Task: estimate the DFT (r2SCAN) result for K2UO2S2 (C2/m).
Answer: calculated E$_{g}$^dir 1.67 eV and calculated band gap with SOC 1.31 eV

Q: What does hybrid DFT (HSE06) give for ordered Sr$_{0.5}$Ca$_{0.5}$Ga$_{2}$O$_{4}$ (Imm2)?
A: The calculated E$_{g}$^dir is 4.39 eV and the calculated band gap with SOC is 4.37 eV.

Q: What does r2SCAN0 give for zinc-blende BP (F-43m)?
A: The calculated E$_{g}$^dir is 5.10 eV.
Experiment gives BP (F-43m) a smallest direct gap of 4.25 eV (film, photo- and electroreflectance).

Task: estimate the DFT (r2SCAN) result for rubidium potassium neptunium oxide (Rb$_{4}$KNp$_{3}$O$_{12}$) (Im-3m).
Answer: calculated E$_{g}$^dir 0.60 eV and calculated band gap with SOC 0.40 eV

Q: What does HSE06+D3 give for In$_{3}$P$_{3}$Se$_{4}$S$_{8}$ (C2)?
A: The calculated E$_{g}$^dir is 3.22 eV.

Task: estimate the hybrid DFT (HSE06) result for RbCdSbF6 (P3).
Answer: calculated E$_{g}$^dir 5.54 eV, calculated band gap with SOC 5.34 eV and calculated direct band gap with SOC 5.51 eV

Task: estimate the hybrid DFT (HSE06) result for AcPtGeO$_{6}$ (P312).
Answer: calculated E$_{g}$^dir 0.91 eV

Q: What does hybrid DFT (HSE06) give for CuIn2AsS2 (I-4m2)?
A: The calculated E$_{g}$^dir is 0.64 eV, the calculated band gap with SOC is 0.63 eV and the calculated direct band gap with SOC is 0.63 eV.

Q: What does r2SCANh give for Mo3ReAsTe7 (Pm)?
A: The calculated E$_{g}$^dir is 0.35 eV and the ρ$_{calc}$ is 7.12 g/cc.

Q: What does hybrid DFT (HSE06) give for Sr2MgTcO6 (Fm-3m)?
A: The calculated E$_{g}$^dir is 1.39 eV.

Q: What does hybrid DFT (HSE06) give for strontium palladium fluoride (SrPdF$_{6}$) (R-3)?
A: The calculated E$_{g}$^dir is 4.57 eV and the calculated band gap with SOC is 4.50 eV.

Q: What does hybrid DFT (HSE06) give for potassium tin bromide (K$_{2}$Sn$_{3}$Br$_{8}$) (C2/m)?
A: The calculated E$_{g}$^dir is 3.36 eV, the calculated band gap with SOC is 3.16 eV and the calculated direct band gap with SOC is 3.30 eV.

Task: estimate the hybrid DFT (HSE06) result for potassium calcium cadmium phosphide (K$_{2}$CaCdP$_{2}$) (Ibam).
Answer: calculated E$_{g}$^dir 2.07 eV and calculated band gap with SOC 1.82 eV

Q: What does hybrid DFT (HSE06) give for thallium titanium tungsten oxide (Tl$_{2}$TiWO$_{6}$) (Imma)?
A: The calculated E$_{g}$^dir is 1.50 eV, the calculated band gap with SOC is 0.31 eV, the ρ$_{calc}$ is 8.59 g/cc and the energy relative to competing phases is 97 meV per atom.

Task: estimate the hybrid DFT (HSE06) result for KCd(OCN)$_{3}$ (Pnma).
Answer: calculated E$_{g}$^dir 5.83 eV

Task: estimate the hybrid DFT (HSE06) result for Ca$_{2}$MgAl$_{2}$Si$_{3}$O$_{12}$ (P-1).
Answer: calculated E$_{g}$^dir 6.92 eV and calculated band gap with SOC 6.91 eV

Task: estimate the DFT (r2SCAN) result for K5Pr4Si4O16F (I-4) (remark: 4f levels left out).
Answer: calculated E$_{g}$^dir 5.82 eV

Task: estimate the hybrid DFT (HSE06) result for AgCu2SbS4 (I-42m).
Answer: calculated E$_{g}$^dir 0.71 eV, calculated band gap with SOC 0.71 eV and calculated direct band gap with SOC 0.71 eV

Q: What does hybrid DFT (HSE06) give for bismuth osmium oxide (BiOsO$_{4}$) (Pnna)?
A: The calculated E$_{g}$^dir is 1.60 eV.

Task: estimate the hybrid DFT (HSE06) result for ordered Ba$_{0.8}$Sr$_{0.2}$S (Immm).
Answer: calculated E$_{g}$^dir 3.23 eV and calculated band gap with SOC 3.11 eV

Task: estimate the hybrid DFT (HSE06) result for ordered AlSb$_{0.75}$As$_{0.25}$ (P-43m).
Answer: calculated E$_{g}$^dir 1.57 eV, calculated band gap with SOC 1.22 eV and calculated direct band gap with SOC 1.37 eV

Q: What does hybrid DFT (HSE06) give for Be$_{10}$Si$_{3}$O$_{16}$ (Pmn2$_{1}$)?
A: The calculated E$_{g}$^dir is 8.30 eV.

Q: What does hybrid DFT (HSE06) give for SrCa8As6 (R-3)?
A: The calculated E$_{g}$^dir is 2.25 eV and the calculated band gap with SOC is 2.04 eV.

Q: What does hybrid DFT (HSE06) give for thallium neptunium tantalum oxide (TlNpTaO$_{6}$) (Imma)?
A: The calculated E$_{g}$^dir is 3.44 eV.

Task: estimate the hybrid DFT (HSE06) result for AlCH (P4/nmm).
Answer: calculated E$_{g}$^dir 1.78 eV

Task: estimate the hybrid DFT (HSE06) result for thallium lanthanum praseodymium telluride (Tl$_{3}$LaPr$_{2}$Te$_{6}$) (C2/m) (remark: 4f levels left out).
Answer: calculated E$_{g}$^dir 1.93 eV, calculated band gap with SOC 0.98 eV and calculated direct band gap with SOC 1.78 eV

Q: What does hybrid DFT (HSE06) give for FeSb(P$_{2}$O$_{7}$)$_{2}$ (Pna2$_{1}$)?
A: The calculated E$_{g}$^dir is 4.25 eV and the calculated band gap with SOC is 4.21 eV.

Task: estimate the hybrid DFT (HSE06) result for potassium indium chloride (K$_{3}$InCl$_{4}$) (Cmmm).
Answer: calculated E$_{g}$^dir 4.37 eV and calculated band gap with SOC 4.27 eV

Task: estimate the HSE06+D3 result for AgIn$_{3}$Sb$_{2}$Te$_{2}$ (P-4m2).
Answer: calculated E$_{g}$^dir 0.61 eV, calculated band gap with SOC 0.38 eV, ρ$_{calc}$ 6.00 g/cc and energy relative to competing phases 20 meV per atom

Q: What does hybrid DFT (HSE06) give for MgVSiO$_{4}$ (Pnma)?
A: The calculated E$_{g}$^dir is 3.68 eV.

Q: What does hybrid DFT (HSE06) give for strontium aluminum ruthenium oxide (Sr$_{2}$AlRuO$_{6}$) (R-3m)?
A: The calculated E$_{g}$^dir is 2.56 eV.

Q: What does HSEsol give for lithium gold sulfide (Li$_{3}$Au$_{5}$S$_{4}$) (R-3m)?
A: The calculated E$_{g}$^dir is 2.44 eV, the ρ$_{calc}$ is 8.11 g/cc and the energy relative to competing phases is 44 meV per atom.